Computed values

Task: estimate the r²SCAN result for the (001) surface plane of PdTa2 [Fmmm].
Answer: surface energy σ 2.01 J/m2

Task: estimate the r2SCAN+rVV10 result for Sn2Cs2Te3 [I2_13].
Answer: mean atomic volume 53.8 Å³/atom

Q: What does r2SCAN+rVV10 give for C8H16Au2N8Zn [C2/m]?
A: The electron occupation of the 2p subshell per nitrogen atom is 3.9, the VBM-referenced center of mass of the occupied N 2p partial DOS is -4.59 eV, the electron occupation of the 1s subshell per hydrogen atom is 0.6 and the VBM-referenced center of mass of the occupied H 1s partial DOS is -6.11 eV.

Task: estimate the AFQMC on cohesion (with the RPA's size correction) result for BeScCF [P6_3mc].
Answer: AFQMC cohesive energy 5.59 eV/atom and correlation fraction of the cohesive energy (E_coh^corr/E_coh) 30 %

Task: estimate the r²SCAN result for Pd6YSb4 [P-6m2].
Answer: length of lattice vector a 7.708 Å and unit-cell parameter c 4.159 Å

Q: What does r²SCAN give for Ni2CoHf3 [P4/mmm]?
A: The Co-site Vzz is -0.49 ×10²¹ V/m², the asymmetry parameter of the electric field gradient at Co is 0.00, the Co quadrupolar coupling constant CQ (absolute value) is 4.99 MHz, the highest zero-field quadrupole resonance frequency of the Co nuclei is 1.07 MHz, the Ni-site Vzz is -0.71 ×10²¹ V/m² and the asymmetry parameter of the electric field gradient at Ni is 0.00.

Q: What does r²SCAN give for GaZrPd2 [Pmmn]?
A: The mean atomic volume is 16.3 Å³/atom.

Q: What does r²SCAN give for IGZO [R3m]?
A: The maximum directional lattice thermal conductivity at 300 K from the Boltzmann transport equation with r2SCAN is 25.31 W/m·K.

Q: What does DD-RSH-CAM give for interstitial Cr in rhombohedral BaTiO3 [R3m]?
A: The emission linewidth at 300 K for electron capture by the +3 charge state is 0.70 eV.

Task: estimate the r²SCAN result for Ti3Fe8Al [R3m].
Answer: electron occupation of the 3d subshell per titanium atom 2.9, centroid of the occupied Ti 3d PDOS (EF = 0) -1.98 eV, electron occupation of the 3d subshell per iron atom 6.8, centroid of the occupied Fe 3d PDOS (EF = 0) -2.56 eV, electron occupation of the 3p subshell per aluminum atom 2.6 and centroid of the occupied Al 3p PDOS (EF = 0) -3.56 eV

Task: estimate the PBEsol result for Au6Pd2Cr [C2/m] (remark: not the ground state).
Answer: magnetic moment 0.42 μ_B/atom

Q: What does r²SCAN give for TaCa2NaO5 [Immm]?
A: The CBM effective mass is 1.60 m0.

Measurements on unstrained AlCo2Mn (Fm-3m) find a saturation moment per atom of 0.99 μB (polycrystal, 5 K, SQUID magnetometry).
Q: What does r²SCAN give for L21 AlCo2Mn (-1.5% (001) biaxial strain)?
A: The magnetic moment is 1.11 μ_B/atom.

Task: estimate the r2SCAN+rVV10 result for Sn5Sb4Se [I4/mmm].
Answer: modulus of rigidity 29.6 GPa, Young's modulus (Y) 76.2 GPa, Poisson's ratio ν 0.29, mass density 6.87 g/cm^3, bulk modulus −V(∂P/∂V) 60.0 GPa and universal anisotropy 1.7

Task: estimate the HSE03 result for MnIrCaSi2 [I-4m2].
Answer: softest optical mode frequency at q = 0 (negative if unstable) 152.2 1/cm

Task: estimate the r²SCAN result for MoV6Ge2 [C2/m].
Answer: C46 -0.7 GPa

Q: What does r²SCAN give for Sc6AsP2Se3 [C2/m]?
A: The Im ε_inter at ħω = 3 eV is 7.9 and the Im ε_inter at ħω = 5 eV is 9.8.

Q: What does r²SCAN give for Al2Dy2SrO7 [I4/mmm]?
A: The n-type DOS effective mass is 0.58 m0, the effective density of states in the conduction band at 300 K is 1.1e+19 per cm³, the energy separation to the next conduction band is 0.82 eV, the valence-band hole effective mass is 1.5 m0, the m*_DOS,h is 3.1 m0 and the valence-band effective DOS at 300 K is 1.4e+20 per cm³.

Task: estimate the r2SCAN + spin-orbit coupling result for electron carriers in double perovskite TaNdSr2O6.
Answer: Seebeck coefficient α for a doping density of 1e+18/cm³ at 300 K -467 μV/K, Seebeck coefficient α for a doping density of 1e+19/cm³ at 300 K -273 μV/K, Seebeck coefficient α for a doping density of 1e+20/cm³ at 300 K -121 μV/K and Seebeck coefficient α for a doping density of 1e+21/cm³ at 300 K -82 μV/K

Q: What does r²SCAN give for CrFe5Ni6 [C2/m]?
A: The mean atoms-in-molecules (AIM) charge on Cr is 0.74 e, the mean atoms-in-molecules (AIM) charge on Fe is 0.30 e and the mean atoms-in-molecules (AIM) charge on Ni is -0.38 e.

Experimentally, Lu3Al5O12 (Ia-3d) has a linear thermal expansion coefficient of 6.13 10⁻⁶/K (300 K).
Task: estimate the r²SCAN result for LuAG (lutetium aluminum garnet).
Answer: average linear thermal expansion coefficient at 300 K 6.7 ppm/K, mean CLTE, 300 K to 1000 K 8.2 ppm/K, full-QHA average linear expansion coefficient α at 300 K 6.9 ppm/K, mean Gruneisen coefficient γ(300 K) 1.38, rate of pressure rise with temperature at constant volume at 300 K 3.8 MPa/K and relative volume increase due to zero-point motion 0.76 % of volume

Task: estimate the r2SCAN+U result for O'3-sodium manganese(III) oxide (at T = 600 K).
Answer: force from third-order IFCs as % of that from second-order IFCs at classical thermal displacements 22, percentage share of four-phonon interactions in the scattering of heat-conducting phonons 25 and percentage contribution of tunneling to thermal conductivity 6

Task: estimate the r²SCAN result for ZrTaW [Imma] (remark: metallic, and in good metals electrons carry most of the heat).
Answer: B/G ratio 3.15, longitudinal speed of sound 4.53 km/s, transverse wave speed cT 2.14 km/s, mean sound velocity vm 2.41 km/s, θD 267 K and minimum phonon thermal conductivity 0.68 W/m·K

Q: What does r²SCAN give for a neutral missing thulium atom (VTm) in Rh3TmC [Pm-3m] (Tm-rich growth conditions)?
A: The energy of formation with atoms fixed at their unrelaxed positions is 5.03 eV and the change in the non-4f part of the net moment is 0.0 μB.